First-principles data

We ran DFT (LDA) on MnAl (space group Pm-3m) (+1% biaxial strain in the (110) plane, other dimensions held) and found that its net magnetic moment is 0.96 μB per atom. When orthorhombic InSc6S4 (space group Cmcm) is calculated with DFT-r2SCAN, the nearest neighbours (Sc–S) is 2.51 Å and the nearest neighbours (Sc–In) is 2.95 Å. We ran r2SCAN+rVV10 on the (100) surface of rutile MgF2 (space group P42/mnm) and found that its surface energy is 1.01 J/m². When SrBe2MnF8 (space group C2/m) is calculated with r2SCAN+U shifted to the HSE06 gap, the refractive index at 589 nm (along b) is 1.40, the refractive index at 589 nm (perpendicular to the bc plane) is 1.40 and the refractive index at 589 nm (along c) is 1.42. When Zr vacancy in CaZr2TeO8 (space group Cmmm) (in the growth that favours it most) is calculated with r2SCAN with HSE06 band edges, the formation energy with Fermi level in mid gap is 5.32 eV. We ran SCAN+rVV10 on orthorhombic CoAu2GeS4 (space group Pmn21) (spins ferromagnetic) and found that its net magnetic moment is 0.38 μB per atom. When monoclinic Cd2Tl5Cl12 (space group C2/m) is calculated with DFT-HSE06, the calculated gap of one spin is 2.23 eV. When orthorhombic Pd2IrZr3 (space group Cmmm) is calculated with DFT-r2SCAN, the unscreened plasma energy of free electrons is 4.52 eV, the least unscreened plasma energy over polarisations is 3.31 eV, the lowest plasmon is 12.33 eV, the plasmonic quality −ε1/ε2 at 633 nm is 0.52, the sunlight absorbed by an opaque piece is 37 % and the daylight through a 10 nm film is 36 %. We ran DFT-r2SCAN on triclinic Cu3(AsO4)2 (copper(II) arsenate) (space group P-1) (at 600 K) and found that its lattice thermal conductivity (a) is 3.8 W/(m K), its lattice thermal conductivity (b) is 2.0 W/(m K) and its lattice thermal conductivity (c) is 3.5 W/(m K). When hexagonal NaAsO3NH3 (space group P63) is calculated with DFT-HSE06, the calculated band gap is 5.92 eV. We ran DFT-HSE06 on MnGaF5 (space group C2/c) and found that its calculated least direct gap is 4.86 eV and its calculated band gap with spin-orbit coupling is 4.84 eV. We ran DFT-r2SCAN on HfRuRhIn (space group P-43m) (+1.5% biaxial strain in the (111) plane) and found that its lattice constant a is 6.459 Å, its density is 12.26 g/cm³, its mean distance to the nearest neighbour is 2.743 Å, its shortest distance from Ru to its first shell of neighbours is 2.715 Å, its longest distance from Ru to its first shell of neighbours is 2.809 Å and its strain normal to the (111) plane is -0.992 %. When Li3In (space group Fm-3m) (at 3 GPa) is calculated with HSEsol, the volume is 16.3 Å³ per atom. We ran sX-LDA on tetragonal Y2AsP (space group P4/mmm) and found that its density of states within about 0.2 eV of the Fermi level is 0.067 states/eV per atom. We ran rVV10 on triclinic C16H4Cl4N4 (space group P-1) and found that its volume is 12.4 Å³ per atom. Experiment gives it a volume of 12.89 Å³/atom (296 K, diffraction). When orthorhombic VTaB2 (space group Amm2) is calculated with DFT-r2SCAN, the elastic constant (C44) is 228 GPa, the elastic constant (C55) is 219 GPa and the elastic constant (C66) is 278 GPa.